First-principles data

With PBEsol+DMFT, we obtain for FeIr3 intermetallic (space group Pm-3m) an electronic heat capacity coefficient γ of 14.396 mJ/(mol K²).
Calculations on VBO4 (space group I-4) with r²SCAN+rVV10, harmonic, at constant volume yield a harmonic heat capacity at 298 K by r2SCAN of 90.6 J/(mol K).
With r2SCAN, we obtain for YScRuPd intermetallic (space group F-43m) an energy above hull of 83 meV/atom, a cohesive energy of 5.31 eV/atom, a states at Fermi level of 0.37 per eV per atom, an unenhanced Sommerfeld coefficient of 3.44 mJ/(mol K²) and a density of 7.60 g/cm³.
Calculations on ytterbium rhodium germanide (Yb5Rh4Ge10) (space group P4/mbm) with r2SCAN yield an energy above hull of 6 meV/atom, a cohesive energy of 4.47 eV/atom, a states at Fermi level of 1.13 per eV per atom, an unenhanced Sommerfeld coefficient of 50.7 mJ/(mol K²), a density of 9.24 g/cm³ and a formation energy with spin-orbit coupling of -0.764 eV/atom.
Calculations on 4H-niobium(IV) selenide (NbSe2) with r²SCAN+rVV10 yield an energy above hull of 24 meV/atom, a cohesive energy of 5.04 eV/atom, a states at Fermi level of 0.58 per eV per atom, an unenhanced Sommerfeld coefficient of 4.11 mJ/(mol K²) and a density of 6.24 g/cm³. As measured, NbSe2 (P-6m2) has a density of 6.28 g/cm³ (layered hexagonal). As measured, NbSe2 (P63/mmc) has a Sommerfeld coefficient of 19.08 mJ/(mol K²) (from 0.6 to 10 K, by relaxation calorimetry, on a single crystal).
With r2SCAN, we obtain for BaPtAu3 intermetallic (space group P6_3/mmc) an energy above hull of 60 meV/atom, a cohesive energy of 4.13 eV/atom, a states at Fermi level of 0.31 per eV per atom, an unenhanced Sommerfeld coefficient of 3.65 mJ/(mol K²), a density of 13.21 g/cm³ and a formation energy with spin-orbit coupling of -0.515 eV/atom.
Calculations on Mg3Ga2S6 (space group R-3m) with r²SCAN+rVV10, harmonic yield a ratio of the lowest phonon gap's upper edge to its lower (1 if there is no gap) by r2SCAN of 1.04, a zero-point energy by r2SCAN of 43.5 meV per atom and a vibrational entropy at 298 K by r2SCAN of 286 J/(mol K).
Calculations on the (010) surface of barium vanadium trisulfide (BaVS3) (space group Cmc2_1) (17.1 Å film) with PBEsol+DMFT yield an electronic heat capacity coefficient γ of 24.500 mJ/(mol K²).